Simulation summary

Within r²SCAN, SnCe3N (space group #221) is found to have an E_form of -1.1 eV/atom.
Sm4Ra3O9 (space group #155) was studied in r²SCAN, where its ρ equals 7.88 g/cm3 and its energy above the lowest-energy combination of other phases equals 11 meV atom⁻¹.
Within GGA-PBEsol, rock-salt TiN (space group #225) is found to have a length of lattice vector a of 4.206 Å, a ρ of 5.522 g/cm3 and an average distance from each atom to its closest neighbor of 2.103 Å. As measured, it has a = 4.24 Å (cubic, 298 K) and a density of 5.44 g/cm³ (NaCl type).
Within r²SCAN, CdS (space group #186) is found to have a theoretical largest energy gap near the Fermi level of 1.504 eV and a theoretical energy gap between occupied and unoccupied states of 1.504 eV. Experimentally, CdS (phase not stated) has a band gap of 2.4 eV (bulk crystal).
Within GGA-PBEsol, GaAlN2 (space group P4/mmm) (-2% uniaxial strain along [001]) is found to have a min. optical phonon freq. at Γ (imag. as negative) of 216.3 cm^-1, an isotropic average of the lattice thermal conductivity tensor at room temperature of 25.12 W m-1 K-1, an in-plane (⊥ c) lattice thermal conductivity at room temperature of 25.65 W m-1 K-1, a κ_L along the c axis at room temperature of 24.07 W m-1 K-1 and an isotropic average of the lattice thermal conductivity tensor at room temperature in the absence of isotopic disorder of 25.28 W m-1 K-1.
AgBaTeF (space group #129) was studied in GGA-PBEsol, where its length of lattice vector a equals 4.486 Å, its cell length c equals 9.466 Å, its ρ equals 6.830 g/cm3 and its average distance from each atom to its closest neighbor equals 2.747 Å.
Within PBEsol+D3(BJ), a sheet of CdZnCl4 (space group C2/m) (2 layers) is found to have an E_vac − E_VBM of 7.8 eV.
Y3As2Te (space group #164) (pair: As Te) was studied in PET-MAD, in a cluster expansion on structures that the potential relaxed and DFT didn't, where its order–disorder transition temperature from an MLIP-based cluster expansion equals 510 K, its complete disordering temperature (MLIP-based cluster expansion) equals 520 K, its fraction of antisite defects at 1000 K (ML potential cluster expansion) equals 66.7 % and its ordering energy from an MLIP-based cluster expansion equals 20 meV atom⁻¹.
Within SevenNet-0 (machine-learned potential), Al4PtCo2Ru (space group #65) is found to have a Voigt–Reuss–Hill shear modulus of 54.71 GPa, a Hill Young's modulus E_H of 150.0 GPa, a ν_H of 0.371, a longitudinal wave velocity of the polycrystalline aggregate of 5.617 km/s, a v_t (polycrystal) of 2.545 km/s and a θ_D from the mean sound velocity of 365.0 K.
Within r²SCAN, CuAg2F4 (space group #12) is found to have a ρ of 6.55 g/cm3, an energy above the lowest-energy combination of other phases of 35 meV atom⁻¹ and an E_coh per atom of 3.31 eV/atom.
NaN3 (space group #166) was studied in PET-OMat-S (machine-learned potential), where its cell volume per atom equals 15 Å3/atom.
BiNbS2 (space group P-6m2) (element: Bi) was studied in r2SCAN, with a core hole, where its mean Bi 4f7/2 BE (with core hole) equals 157.48 eV and its range of Bi 4f7/2 core-level binding energies across sites equals 0.00 eV.
Nb3CN (space group R3m) was studied in PW91, where its N(E) within ~0.2 eV of E_F equals 0.540 states/eV per atom.
Within r2SCAN+U, CuCrF5 (space group P-1) is found to have a ρ of 4.09 g/cm3 and an energy above the lowest-energy combination of other phases of 29 meV atom⁻¹.
Within r²SCAN, Cu3Rb2O4 (space group #166) is found to have a ρ of 4.74 g/cm3, an energy above the lowest-energy combination of other phases of 53 meV atom⁻¹ and an E_coh per atom of 3.70 eV/atom.
Ta3Cs2I6Cl3 (space group #148) was studied in DD-r2SCANH with spin-orbit coupling, where its theoretical bandgap equals 2.5 eV.
Within r2SCAN+rVV10, Rb2PtCl5 (space group P4/mmm) is found to have a ρ of 3.83 g/cm3, an energy above the lowest-energy combination of other phases of 38 meV atom⁻¹, an E_coh per atom of 3.35 eV/atom and a density of states at the Fermi energy of 0.05 per eV per atom.
Nb2CS2 (space group #166) was studied in r²SCAN, where its flat-surface solar absorptance equals 60 %, its plasmonic figure of merit −ε′/ε″ at 633 nm equals 0.00, its 633 nm reflectivity equals 45 % and its daylight transmittance at a film thickness of 10 nm equals 33 %.
LaSrH4 (space group #123) was studied in r²SCAN, where its phonon-limited resistivity at room temperature along the most conductive direction (r2SCAN) equals 32.64 μΩ cm.
Within GGA-PBEsol, PbGaSnH (space group P3m1) is found to have a ⟨v_F⟩ of 5.869 10⁵ m/s.
tetragonal Na3SbS4 (space group #114) was studied in HSE, where its theoretical lowest direct bandgap equals 3.12 eV.
Within GGA-PBEsol, SnCO4 (space group #4) is found to have a Sn-site bond length averaged over the 4 nearest neighbours of 2.027 Å.
Within r²SCAN, AuCs3Ge4 (space group #59) (temperature: 300) is found to have a four-phonon scattering fraction for heat-carrying modes at room temperature from the Boltzmann transport equation with r2SCAN of 17 % and a Λ_50 at room temperature (phonon BTE, r2SCAN) of 12.3 nm.
Within GGA-PBEsol, dolomite-type Mg0.5Cd0.5CO3 is found to have a cell volume per atom of 10 Å3/atom. As measured, it has a volume of 10.30 Å³/atom (diffraction).
γ-TiAl (space group P4/mmm) (+3% biaxial strain in the (001) plane, other dimensions held) was studied in GGA-PBEsol (remark: without LO-TO splitting), where its maximum zone-center phonon frequency (no LO-TO splitting) equals 281 cm^-1.
Within GGA-PBE, MnLiO2 (space group #166) is found to have a cell volume per atom of 8 Å3/atom. Measurements on MnLiO2 (Pmmn) find a volume of 9.23 Å³/atom (diffraction).
Within SevenNet-0 (machine-learned potential), CsNaPb2F6 (space group R3) is found to have a min. optical phonon freq. at Γ (imag. as negative) of 44.55 cm^-1.
Within r2SCAN+rVV10, SrGeOS2 (space group #19) is found to have an E_form of -1.7 eV/atom.
CeSi2 (space group P6/mmm) was studied in r²SCAN, where its ρ equals 5.52 g/cm3 and its E_coh per atom equals 5.10 eV/atom. As measured, CeSi2 (tetragonal, I41/amd) has a density of 5.31 g/cm³ (298 K).
Within HSE, YbSrF4 (space group #141) is found to have a theoretical bandgap of 2.1 eV.
Within r²SCAN, LaLuO3 (space group Pnma) is found to have a ρ of 8.21 g/cm3, an energy above the lowest-energy combination of other phases of -12 meV atom⁻¹ and an E_coh per atom of 7.14 eV/atom.
Within GGA-PBEsol, V_{Si}^0 (site 2 of 3) in ordered PtNi3Ge0.5Si1.5 (space group #6) (24-atom cell, μ_i = μ_i(pure element)) is found to have a ΔE_f of 2.4 eV.